Mg2GaSbN4 [Pmn21, #31], Mg-site vacancy, at the chemical potentials of the host's decomposition phases by r²SCAN with HSE06 band edges (remark: further charges may be stable) => E_form at the VBM (q = +2) 2.91 eV, E_form at the VBM (q = +1) 4.50 eV, E_form at the VBM (q = 0) 5.70 eV, E_form at the VBM (q = -1) 6.85 eV, E_form at the VBM (q = -2) 8.77 eV
Ta6MnFe5 [Immm, #71] by r2SCAN meta-GGA => modulus of rigidity (G) 86.5 GPa, Young's modulus of elasticity 229 GPa, Poisson's ratio ν 0.33, volumetric mass density 13.7 g/cm3, modulus of hydrostatic compression 219 GPa, universal anisotropy factor AU 0.03
K2ZrH6 [Ama2, #40] by r2SCAN meta-GGA => elastic stiffness constant C44 22.9 GPa, elastic stiffness constant C55 12.6 GPa, elastic stiffness constant C66 21.4 GPa
IrCu2Al3 [P-3m1, #164] by MACE-MPA-0 (machine-learned potential) => elastic stiffness c44 39.21 GPa, Hill-averaged Poisson ratio 0.372, longitudinal sound velocity vl (polycrystalline) 5.272 km s⁻¹, transverse acoustic velocity vT in polycrystalline form 2.377 km s⁻¹, Debye temperature from elastic constants 336.4 K
amorphous Ni71Nb29 by r2SCAN meta-GGA (remark: a learned potential made the glass; some cells are partly ordered) => specific mass 9.02 g/cm3
RbCdYF6 [P312, #149] by HSE06 hybrid DFT => wavenumber of the lowest-lying optical phonon at the Brillouin zone centre (negative if imaginary) 69.04 cm^-1
wurtzite magnesium telluride, ε_[11-20] = -1%, uniaxial by PET-MAD-S 1.6 (machine-learned potential) => wavenumber of the lowest-lying optical phonon at the Brillouin zone centre (negative if imaginary) 37.12 cm^-1
Pd4Pt5Cu2 [C2/m, #12] by r2SCAN meta-GGA => color coordinate L* 88, CIELAB red-green coordinate a* 0.00, CIELAB yellow-blue coordinate b* 5, chroma (C*ab) 5
AlSnSbO6 [P-31c, #163], Sb-site vacancy by HSE06 hybrid DFT (remark: further charges may be stable) => acceptor ionization energy (0/1−) 2.21 eV, (0/1−) CTL below the CBM 1.35 eV, (1−/2−) CTL above the VBM 2.83 eV, (1−/2−) CTL below the CBM 0.73 eV
Fe5Co3 [P4/mmm] by DFT (PBEsol) => spin-resolved plasma frequency (majority channel) 5.0 eV, Fermi-level DOS of majority-spin electrons 0.16 per eV per atom, electron-phonon coupling strength in the majority-spin channel 0.067, transport e-ph coupling strength of majority-spin electrons 0.061, minority-spin plasma energy 2.1 eV, minority-spin DOS at EF 0.24 per eV per atom
SrSnO3 [Imma], +1% biaxial strain in the (100) plane by r2SCAN meta-GGA => cell volume per atom 13.5 Å3/atom [observed: unstrained SrSnO3 (Pnma): volume = 13.07 Å³/atom (diffraction)]
indium vanadate-V, O-site P (2-fold site), doped with 6.25% phosphorus by HISS => theoretical ε(lowest unoccupied) − ε(highest occupied) 2.372 eV, net spin magnetic moment per cell 1 μ_B, highest spin magnetic moment among all atomic sites 0.853 μ_B
Ba2RhO4 [I41/acd, #142], temp. 300 K by r2SCAN meta-GGA => cubic anharmonicity of the forces at classical thermal amplitudes as a percentage of the harmonic term 19, 4ph percentage of the scattering rate of heat-carrying modes 22
HgZnS2 [Pna21] by r2SCAN meta-GGA (remark: signs depend on the cell's orientation) => electro-optic coefficient r33 7.22 pm/V, electro-optic coefficient r23 -4.72 pm/V, electro-optic coefficient r51 -3.28 pm/V, electro-optic coefficient r42 -3.22 pm/V, electro-optic coefficient r13 -2.67 pm/V
Mn2VF8 [I-42m, #121] by r²SCAN+U => ΔEf -2.92 eV/atom
A15 Nb3Os by r2SCAN meta-GGA => modulus of rigidity (G) 95 GPa, Young's modulus of elasticity 252 GPa
Mn3RhAs4 [P2/m, #10] by r2SCAN meta-GGA => logarithmic derivative of the magnetic moment with respect to volume 0.74, modulus of hydrostatic compression 88.4 GPa
Pb2ZrTiO6(110) [I4mm] [perovskite (100)] covered by LiH(100) [Fm-3m] by r²SCAN+rVV10 => work of separation W_sep 1.35 J/m², minimum atom–atom distance between film and substrate 2.01 angstrom, interfacial dipole shift 0.304 eV
NaAg3F4 [Pmmn, #59] by r2SCAN meta-GGA => theoretical band-gap energy 0.58 eV
HfSi6C2Ge5 [R3m, #160] by MACE-MPA-0 (machine-learned potential) => ΔEf 0.16 eV/atom
pyrochlore cadmium pyroantimonate by HSE06 hybrid DFT => cell volume per atom 12.4 Å3/atom
Cs3LaAc2S6 [C2/m] by r²SCAN + SOC => spin splitting ΔEVB 0.00 meV, valence-band linear Rashba/Dresselhaus spin-splitting coefficient 0.00 eV Å, spin-orbit-induced spin splitting in the conduction band 0.00 meV, spin-splitting coefficient αCB 0.00 eV Å
RhPt2Ge3 [R-3c] by r2SCAN meta-GGA => nearest-neighbour Pt–Ge distance 2.55 angstrom, nearest-neighbour Rh–Ge distance 2.55 angstrom
Mg3TcH7 [P63/mmc, #194] by r2SCAN meta-GGA => average atomic basin volume of magnesium from Bader analysis 6.0 Å³, average atomic basin volume of technetium from Bader analysis 18.7 Å³, average atomic basin volume of hydrogen from Bader analysis 9.7 Å³